DFT results

1. hexagonal LiYGa4 (P-6m2): HSE06 with spin–orbit coupling relaxation-time-normalized electrical conductivity of the undoped crystal at 300 K 72 ×10¹⁸ per Ω m s, relaxation-time-normalized electrical conductivity of the undoped crystal at 600 K 75 ×10¹⁸ per Ω m s, relaxation-time-normalized electrical conductivity of the undoped crystal at 900 K 79 ×10¹⁸ per Ω m s
2. a-InGaOx (In:Ga = 67:33): r2SCAN+rVV10 (remark: a learned potential made the glass; this method failed its lab check; its conductivities tend to be low) Allen-Feldman thermal conductivity at 300 K 0.757 W/m-K, thermal diffusivity a (T = 300 K) 0.304 mm²/s
3. monoclinic LaCd3(CN2)2F5 (Cm): G0W0 with the Bethe-Salpeter equation (from r2SCAN) calculated optical energy gap from BSE on top of G0W0 3.76 eV, energy of the lowest-lying direct excitonic state at the G₀W₀+BSE level 3.79 eV, calculated exciton binding energy included in the optical gap 0.56 eV
4. GaAl (C2/m): r²SCAN elastic constant C46 -4.0 GPa
5. Li4MnCl6F (I-4m2): r2SCAN+U volume per atom 21.6 Å^3/atom
6. cubic Mn2NbAl (Fm-3m): r²SCAN shear modulus G 63.6 GPa, Young modulus 158 GPa, Poisson coefficient 0.24, mass density 6.34 g/cm³, bulk modulus (K) 103 GPa, universal anisotropy 0.96
7. W4CrSi3 (I4/mcm): r²SCAN net magnetic moment μ 0.00 Bohr magnetons per atom
8. TaRu (101) on a BaZrO3 (100) substrate: r2SCAN+rVV10 minimum interfacial distance 2.06 angstrom, interface dipole potential 2.09 eV
9. hexagonal Ta6MnSn2 (P-62m): r²SCAN intraband plasma frequency 3.06 eV, RMS Fermi velocity 3.40 ×10⁵ m/s, λ × ρ_0 18.8 ×10⁻¹⁶ Ω m², minimum plasma frequency 2.40 eV, plasma frequency along the direction where it is highest 4.08 eV, figure of merit ρλ along the optimal transport axis 10.4 ×10⁻¹⁶ Ω m²
10. K3Ag2NiF9 (P-3m1): r2SCAN+U DOS spin polarization at E_F -100 %
11. sodalite-type Li4Ga3Si3O12Cl: r²SCAN (remark: signs depend on the cell's orientation) ionic contribution to the Pockels coefficient r41 -0.23 pm/V
12. rhombohedral Ba3Pb(BO3)3 (R-3): r²SCAN E above hull 2 meV atom⁻¹, cohesive energy E_c 6.02 eV/atom, mass density 5.60 g/cm³, ΔE_f with SOC -2.684 eV/atom
13. monoclinic La2Sc3Ge4 (P21/c): r²SCAN 5d-projected local density of states at the Fermi level per eV per lanthanum atom 0.72, 4f-projected local density of states at the Fermi level per eV per lanthanum atom 0.083, 3d-projected local density of states at the Fermi level per eV per scandium atom 0.82, 4s-projected local density of states at the Fermi level per eV per germanium atom 0.016, 4p-projected local density of states at the Fermi level per eV per germanium atom 0.27
14. Fe3AlC (R-3m), double counting: fixed, kelvin: 600: r2SCAN+DMFT at 600 K with a fixed double counting, paramagnetic PM-state E_gap (DMFT) 0.0 eV
15. Tl2Y2US6 (C2/m): r2SCAN+rVV10 volume per atom 28.1 Å^3/atom
16. a-Hf–Si–O (16.7 at.% Hf, 16.7 at.% Si and 66.7 at.% O), F interstitial defect (F(i)), site-to-site average: HSE (remark: this method missed its lab check; a learned potential made the glass; only 1 of 6 sites gave a value) -1 → 0 charge transition level above the valence band top, atoms fixed in the relaxed structure of charge state -1 0.02 eV, vertical defect level below E_c, charge state -1 to 0 6.02 eV
17. triclinic C14H26N2O10 (P1): r2SCAN+rVV10 shifted to the HSE06 gap direct absorption onset at α = 1 μm⁻¹ 6.64 eV, calculated E_onset − E_g 0.15 eV, direct absorption onset at α = 10 μm⁻¹ 7.68 eV, direct-transition absorption coefficient α(589 nm) 0.00 per μm, maximum theoretical PV efficiency for a 0.5-micrometer-thick absorber (direct absorption only) 0.0 %
18. monoclinic Ba7Ca2Mn3Cr2O20 (C2/m): r2SCAN+U spacing between the uppermost valence band and the next one of like spin 0.02 eV
19. trigonal AlAsO4 (aluminum arsenate) (P3121): r²SCAN maximum longitudinal piezoelectric stress coefficient 0.19 C/m², largest longitudinal piezoelectric modulus d 4.6 pC/N, largest shear component of the piezoelectric strain tensor 9.3 pC/N, hydrostatic charge coefficient d_h (absolute value) 0.0 pC/N, largest longitudinal open-circuit electric field per unit uniaxial stress 103 mV m/N, (k_t²)_max 1.5 %
20. Nb contact on Si (001): r²SCAN interfacial energy -0.59 J/m^2
21. Sb2Te (0001) on a MoSe2 (0001) substrate: r2SCAN+rVV10 (remark: this method failed a lab check: work of separation) W_sep 0.284 J/m^2
22. AlInAs2 (100) [zincblende (110)] on a Si2CN4 (100) substrate: r2SCAN+rVV10 W_sep 1.12 J/m^2, minimum interfacial distance 1.85 angstrom, interface dipole potential -0.87 eV
23. full-Heusler Fe2MnSi: r²SCAN volume per atom 10.8 Å^3/atom [experiment: volume = 10.92 Å³/atom (diffraction)]
24. Hf2Ta2Ru (I4/mmm): r²SCAN product of resistivity and electron mean free path along the least favourable axis 24.6 ×10⁻¹⁶ Ω m²